CaOsB (P4/nmm) / anisotropic Eliashberg theory in PBEsol / anisotropic Eliashberg T_c 0.6 K
RuOs2Ir (P-6m2) / r²SCAN / D_calc 20.09 g/cm³ / ΔE vs. competing phases 23 meV/atom / cohesion energy 7.37 eV atom⁻¹ / electronic density of states at the Fermi level N(E_F) 0.67 per eV per atom
LiMnAuAl (#216), transition: Curie / PBE linear response, Monte Carlo / T_C from linear-response J_ij 856 K
W3Ni (#221) / MACE-MPA-0 (machine-learned potential) / lowest q = 0 optical phonon frequency ν_opt (minus sign if imaginary) 96.00 cm⁻¹
Ga3AlAsP2Sb (#38) / DFT-LDA (remark: doubtful: it includes the strain energy of another functional's geometry) / enthalpy of formation -0.34 eV atom⁻¹
vacancy-ordered double perovskite Cs2SnCl6, +1% biaxial strain in the (001) plane, other dimensions held / r²SCAN / elastic strain energy 0.093 meV/atom / direction-averaged in-plane stress σ_ip (positive for tension) 0.262 GPa
FeZrCl6 (#163) / GGA-PBEsol / bandwidth W of the frontier d manifold 0.89 eV / t_max (frontier d bands) 0.034 eV / spread of the on-site energies of the frontier d orbitals 0.75 eV
Hf2PdSi (#38) / GGA-PBE / enthalpy of formation -0.70 eV atom⁻¹
fluorite-type CoSi2, at 15 GPa / LDA (VWN) / calculated energy gap 0.00 eV
zinc-blende BN / PBE+D2 / calculated min. direct gap 8.836 eV; vs observed: BN (hexagonal (layered), P63/mmc): smallest direct gap = 6.42 eV (film, 300 K, photocurrent excitation spectroscopy)
ZrMnGeH (#129) / r²SCAN / enthalpy of formation -0.55 eV atom⁻¹
312 MAX phase Hf3SnC2 / r2SCAN, from the optical spectrum / plasma frequency of the conduction electrons 4.66 eV
Zr2CN (R-3m) / r²SCAN / phonon contribution to the basal-plane electrical resistivity at 300 K 12.60 uOhm cm / ρ_ph(300 K) along c 13.23 uOhm cm / electron-phonon coupling constant λ 0.489 / mean free path l_e of conduction electrons at 300 K 8.668 nm
Pb2ZrTiO6 (#38), (010) slab, 8.0 Å film / DFT-LDA / surface electron affinity 3.09 eV
NaLi2Rh3O6 (C2/m) / HSE06@PBE / calculated energy gap 3.15 eV
Ca2MnOsO6 (#14) / r²SCAN / enthalpy of formation -2.32 eV atom⁻¹
La2Se3 (#167), temperature: 300 / Boltzmann equation in PET-MAD, on a structure that the potential relaxed and DFT didn't / directionally averaged lattice contribution to the thermal conductivity at 300 K (MLFF + BTE) 2.00 W m⁻¹ K⁻¹ / lattice thermal conductivity (LTC) along the highest-LTC direction, MLFF-based BTE, 300 K 2.09 W m⁻¹ K⁻¹ / lattice thermal conductivity along the least conductive direction at 300 K (BTE, machine-learned potential) 1.95 W m⁻¹ K⁻¹ / ratio of maximum to minimum directional lattice thermal conductivity at 300 K from the Boltzmann transport equation with a machine learning interatomic potential 1.07 / direction-averaged LTC in the isotopically pure limit at 300 K (MLP-based phonon BTE) 2.01 W m⁻¹ K⁻¹ / mean ratio of phonon linewidth to phonon frequency at 300 K from the Boltzmann equation with MLIP force constants 2.1 %
cubic Li3Sb / r²SCAN / ε(0) 21.8
ZnSnO3 (#13), -3% biaxial strain in the (001) plane / GGA-PBE / volume per atom 11.2 Å^3/atom
Ti3PdPt2Sn3 (Imm2) / r²SCAN / D_calc 9.33 g/cm³ / ΔE vs. competing phases 1 meV/atom / cohesion energy 5.20 eV atom⁻¹
wurtzite CuCl / GGA-PBEsol / lowest q = 0 optical phonon frequency ν_opt (minus sign if imaginary) 39.91 cm⁻¹
ThGaGe (P-6m2) / GGA-PBEsol / volume per atom 21.6 Å^3/atom
NaLaRuSi (#129), (001) slab / r2SCAN+rVV10 / surface energy γ 0.38 J m-2
GaS (#12) / r2SCAN+rVV10 / enthalpy of formation -0.70 eV atom⁻¹; vs observed: GaS (P63/mmc): formation enthalpy = -209.2 kJ/mol (298.15 K)
Zr2Pd (I4/mcm) / GGA-PBEsol / logarithmically averaged phonon energy ħω_log 12.1 meV / λ_L (clean limit) 83 nm / ξ_0 (clean limit) 32 nm / Fermi-surface variation of the superconducting energy gap Δ 41 % / electron–phonon coupling constant times mean square phonon energy 185 meV²
Ba2Zn2I (R-3m) / r2SCAN+rVV10, for the best-conducting or the mean polarisation / lowest plasmon energy for the most conductive or the average polarisation 10.48 eV
Li3TaS4 (P2/c) / r²SCAN / net magnetic moment μ 0.00 μB per atom
Li2B4O7 (#110) / HSE / calculated lowest direct bandgap 7.56 eV / D_calc 2.33 g/cm³ / ΔE vs. competing phases 0 meV/atom; vs observed: optical gap = 7.3 eV (absorption edge), density = 2.44 g/cm³ (diomignite, natural mineral, directly measured)
Zr4TiNb5Al2 (#6) / r²SCAN / net magnetic moment μ 0.00 μB per atom
NaCaBiSeS2 (#44) / r2SCAN+rVV10 / D_calc 4.78 g/cm³ / ΔE vs. competing phases 37 meV/atom / cohesion energy 3.83 eV atom⁻¹
Heusler LiIrGa2, at 6 GPa / r²SCAN / density of states N(E) averaged over approximately E_F ± 0.2 eV 0.335 states/eV per atom / mean Fermi speed 8.999 10⁵ m/s
Y2WO6 (#4) / GGA-PBE / calculated lowest direct bandgap 3.44 eV